Computed values

According to DFT-r2SCAN, GaLi3Fr2O4 (Ibam, no. 72) has a distance to the next valence band of 0.00 eV.
According to MACE-MPA-0 (machine-learned potential), Li2PtSc (P4/mmm, no. 123) (P = 10 GPa) has a volume of 14.8 Å³ per atom.
According to DFT-HSE06, Ca2AlF8 (C2/m) has an elastic Debye temperature of 424.1 K.
At the DFT-r2SCAN level, Al2Cu3Mg2 (R-3m, no. 166) shows a mean interband ε2 from 800 to 2500 nm of 17.
According to DFT-r2SCAN, ZnMgCaSr (P4mm, no. 99) has a states at the Fermi level of 0.76 per eV per atom.
According to r2SCAN+rVV10, ScSiTe3 (P-31m, no. 162) (T = 600 K) has a median speed (heat carriers along the worst direction) of 1.1 km/s and a median lifetime (heat carriers along the worst direction) of 21 ps.
According to DFT-r2SCAN, Mo4ZrY (F-43m, no. 216) has a shear modulus of 49.5 GPa, a Young's modulus of 135 GPa, a Poisson ratio of 0.37, a density of 8.24 g/cm³, a hydrostatic bulk modulus of 170 GPa and a universal anisotropy index of 0.06.
At the DFT-r2SCAN level, Y2Sc2CBi2 (I4/mmm, no. 139) shows an absorption of a small sphere in water (400 to 700 nm) of 12 μm²/μm³ and an absorption of a small sphere in water (700 to 1350 nm) of 8.6 μm²/μm³.
According to r2SCAN shifted to the HSE06 gap, BeBaPH (P3m1, no. 156) has a refractive index at long wavelengths of 2.77, an electronic permittivity of 7.68, a refractive index at 589 nm of 3.10, a birefringence at long wavelengths of 0.094, a birefringence at 589 nm of 0.065 and an onset of direct absorption at 1 per μm of 2.77 eV.
According to r2SCAN+rVV10, Mo(110) on O-ended PdCoO2(0001) (delafossite structure) (remark: this method failed its lab check) has a work of separation of 4.33 J/m², a work of adhesion (at most twice the metal's surface energy) of 4.33 J/m² and a contact angle of 74 degrees.
According to DFT-HSE06, RhRb3H6 (Fm-3m, no. 225) (P = 1.5 GPa) has a calculated smallest direct gap of 4.728 eV.
According to DFT-r2SCAN, Ti2CdZnO6 (R3, no. 146) ((1,1) superlattice) has a formation energy of -2.59 eV per atom.
At the r2SCAN + spin-orbit coupling level, holes in cubic PbTiO3 (Pm-3m) shows a Seebeck coefficient at 900 K (doping 1e+18 per cm³) of 660 μV/K, a Seebeck coefficient at 900 K (doping 1e+19 per cm³) of 462 μV/K, a Seebeck coefficient at 900 K (doping 1e+20 per cm³) of 270 μV/K and a Seebeck coefficient at 900 K (doping 1e+21 per cm³) of 124 μV/K.
At the DFT-r2SCAN level, Sc7S (Cmcm) shows a resistivity times mean free path along worst axis of 158 ×10⁻¹⁶ Ω m² and a spin polarisation of current of 41 %.
According to TPSS, Ti2PbBaO6 (Pmm2, no. 25) (with the lattice vectors of BaPbSn2O6) (remark: doubtful) has an electron effective mass of 0.84 electron masses.
At the DFT-HSE06 level, L12 Pd3Y (Pm-3m, no. 221) shows a volume of 17.2 Å³ per atom. In experiments on Pd3Y (Pm-3m), the volume is 16.83 Å³/atom (diffraction).